Computed values

BaAg2GeTe4 (No. 23) was studied in HSE06, where its theoretical bandgap energy equals 0.00 eV.
The Mo(Nb) defect in B-niobium(V) oxide was studied in HSE06, where its 300 K emission peak width (FWHM) for capture of a VBM hole by the 0 charge state equals 0.70 eV.
Within r2SCAN, the (010) facet of SrHfO3 (strontium hafnate) (No. 62) (SrO-terminated, with O beneath and, on the other side, O-terminated, with Hf beneath) is found to have an average surface formation energy of 1.32 J/m2, a filled surface-state level above Ev of 0.97 eV and a mean direction-averaged surface stress (tensile positive) of 1.1 N/m.
Sc2Zr5In (Amm2) was studied in r2SCAN, where its electric field gradient Vzz at In equals 1.61 ×10²¹ V/m², its asymmetry parameter of the electric field gradient at In equals 0.24, its absolute value of the nuclear quadrupole coupling constant of indium equals 30.1 MHz and its frequency of the uppermost In NQR line equals 4.99 MHz.
Within LDA, Ba5YC6 (No. 12) (remark: doubtful: it includes the strain energy of another functional's geometry) is found to have a heat of formation of 1.11 eV atom⁻¹.
Within r2SCAN+rVV10, Sb3AsS6 (No. 26) is found to have an average Bader charge of Sb of 1.28 e, an average Bader charge of As of 0.91 e and an average Bader charge of S of -0.79 e.
Within r2SCAN, PrPt3B (No. 99) is found to have an electron-phonon coupling parameter λep of 0.10, a relative contribution of the three lowest phonon branches to λ of 31 %, a superconducting Tc without 4f moments of 0.00 K, a superconducting transition temperature from an anisotropic calculation without 4f moments of 0.00 K, a γ (with electron-phonon mass enhancement) of 1.5 mJ/(K² mol of formula units) and a spin-summed Fermi-level DOS of 0.11 per eV per atom.
Within r2SCAN, CePt4In (No. 216) is found to have a Fermi-level density of states of 0.81 per eV per atom.
Within r2SCAN, ordered NbW0.2Mo0.8 (No. 123) is found to have a heat of formation of -0.11 eV atom⁻¹.
Ba2Rh12Si7 (No. 174) was studied in r2SCAN, where its ρλ along the worst axis equals 41.4 ×10⁻¹⁶ Ω m².
Within r2SCAN+rVV10, Ca2CdBiP (No. 36) is found to have a heat of formation of -0.94 eV atom⁻¹.
Within r2SCAN, YNiZn2 (No. 63) is found to have a λ_dip (reflectance) of 620 nm and a reflectivity at the bottom of the spectral dip of 51 %.
Within r2SCAN, La2CoRh (No. 38) is found to have a 5d orbital population per La atom (occupied states) of 2.2, an occupied La 5d band center relative to the Fermi level of -1.90 eV, a 4f orbital population per La atom (occupied states) of 0.2, an occupied La 4f band center relative to the Fermi level of -1.58 eV, a 3d orbital population per Co atom (occupied states) of 7.7 and an occupied Co 3d band center relative to the Fermi level of -2.01 eV.
Ba2MnHfO6 (Fm-3m) (at 300 K) was studied in r2SCAN+U, where its lattice thermal conductivity equals 11 W/(m·K), its isotopically pure lattice thermal conductivity equals 11 W/(m·K), its κph with boundary scattering for 100 nm grains equals 6.1 W/(m·K), its thermal diffusivity of the lattice equals 4.1 mm²/s, its isochoric heat capacity per unit volume equals 2.57 MJ/(m³ K) and its heat-capacity-weighted relative anharmonic linewidth (% of phonon frequency) equals 1.3.
Within PBEsol, La4Tl2O (No. 139) is found to have a lowest zone-centre optic mode frequency (negative when imaginary) of 45.35 cm^-1.
Within r2SCAN+rVV10, CsSnPS4 (Pnma) is found to have an electric field gradient Vzz at Cs of 6.34 ×10²¹ V/m², an asymmetry parameter of the electric field gradient at Cs of 0.75, an absolute value of the nuclear quadrupole coupling constant of cesium of 0.526 MHz, a frequency of the uppermost Cs NQR line of 0.106 MHz, an electric field gradient Vzz at Sn of 10.1 ×10²¹ V/m² and an asymmetry parameter of the electric field gradient at Sn of 0.51.
Within MACE-MPA-0 (machine-learned potential), MgAuAg (I4mm) is found to have a lowest zone-centre optic mode frequency (negative when imaginary) of 94.39 cm^-1.
The (100) facet of rock-salt lead(II) telluride (PbTe-terminated, with PbTe beneath, from the bulk band edges) was studied in HSE06, where its surface electron affinity (EA) equals 3.74 eV. Experimentally, PbTe (Fm-3m) has a surface electron affinity of 4.6 eV (photoemission).
Within r2SCAN, Ca6MgIn (I4/mmm) is found to have a Fermi-level density of states of 0.77 per eV per atom.
Within r2SCAN, Mg2RhAl (No. 99) is found to have a σ_abs/V for a small spherical nanoparticle in water at λ = 400–700 nm of 16 μm²/μm³ and a σ_abs/V for a small spherical nanoparticle in water at λ = 700–1350 nm of 4.7 μm²/μm³.
Within r2SCAN+rVV10 with HSE06 band edges, P63/mmc AlTi4N3(0001) on F-43m ZnSe(111)A (remark: this method failed a lab check: a barrier's change between two metals on one substrate) is found to have an electron barrier height of 0.317 eV and a hole barrier height of 2.03 eV.
CaLiScIn (No. 216) (lattice parameters set to CaMgScIn values) was studied in HSE06, where its D(E) averaged from about 0.2 eV below to about 0.2 eV above EF equals 0.541 states/eV per atom and its mean magnitude of the group velocity on the Fermi surface equals 4.134 10⁵ m/s.
Within r2SCAN+rVV10, Hg2SBrCl (C2/m) is found to have a hole effective mass along b of 0.68 m0, a hole effective mass at 3° from the c* axis of 2.0 m0 and a m* of holes at 3° from the a-axis of 3.1 m0.
Within r2SCAN+rVV10, Rb2Li2CeTe4 (C2/m) is found to have an E above hull of 17 meV/atom, an E_coh of 3.49 eV atom⁻¹, a theoretical density of 4.60 g/cm³ and a formation energy with SOC of -1.348 eV atom⁻¹.
Within r2SCAN+rVV10, a-Ge17Sb48Te35 (remark: a learned potential made the glass; this method failed its lab check; its conductivities tend to be low) is found to have an AF thermal conductivity at 100 K of 0.149 W/(m·K), an AF thermal conductivity at 150 K of 0.155 W/(m·K), an AF thermal conductivity at 200 K of 0.157 W/(m·K), an AF thermal conductivity at 250 K of 0.158 W/(m·K), an AF thermal conductivity at 400 K of 0.159 W/(m·K) and an AF thermal conductivity at 500 K of 0.159 W/(m·K).
Within HSE06+SOC, Ba3Si4P6 (No. 11) is found to have a σ/τ (undoped, best-conducting axis, 600 K) of 0.00022 ×10¹⁸ per Ω m s, a σ/τ (undoped, best-conducting axis, 900 K) of 0.015 ×10¹⁸ per Ω m s, a second-highest principal conductivity over scattering time at 600 K without doping of 7.6e-05 ×10¹⁸ per Ω m s, a second-highest principal conductivity over scattering time at 900 K without doping of 0.0048 ×10¹⁸ per Ω m s, an undoped electrical conductivity normalised by relaxation time τ (third principal axis, 600 K) of 6.7e-05 ×10¹⁸ per Ω m s and an undoped electrical conductivity normalised by relaxation time τ (third principal axis, 900 K) of 0.0033 ×10¹⁸ per Ω m s.
Mg4La2PtLi (No. 38) was studied in PET-OMAD-S (machine-learned potential), where its lowest zone-centre optic mode frequency (negative when imaginary) equals 67.92 cm^-1.
CoAuCu4Sn6 (No. 164) (external pressure of 20 GPa) was studied in HSE06, where its D(E) averaged from about 0.4 eV below to about 0.4 eV above EF equals 0.251 states/eV per atom.
The Cd(In) defect in Ni3InN (No. 221) (1-in-8 replacement) was studied in LDA, where its D(E) averaged from about 0.4 eV below to about 0.4 eV above EF equals 0.522 states/eV per atom.
Within r2SCAN, MgNiPtZn (No. 119) (remark: metallic, and in good metals electrons carry most of the heat) is found to have an electronic part of the thermal conductivity at 300 K derived from the electrical resistivity via the W–F law of 150 W/(m·K), a Pugh's ductility index (B/G) of 2.71, a longitudinal speed of sound of 4.59 km s⁻¹, a vt of 2.28 km s⁻¹, an average elastic wave velocity vm of 2.56 km s⁻¹, a TD of 319 K and a minimum lattice thermal conductivity of 0.89 W/(m·K).
Y4Rh7Bi6 (No. 229) was studied in r2SCAN (remark: metallic, and in good metals electrons carry most of the heat), where its Pugh's ductility index (B/G) equals 2.36, its longitudinal speed of sound equals 4.12 km s⁻¹, its vt equals 2.14 km s⁻¹, its average elastic wave velocity vm equals 2.40 km s⁻¹, its TD equals 259 K and its minimum lattice thermal conductivity equals 0.62 W/(m·K).
Within r2SCAN, BaLa2Mg9 (No. 166) is found to have a CIELAB lightness of 84, an a* (CIELAB colour) of 2, a CIELAB b* of 2 and a CIELAB chroma C* of 3.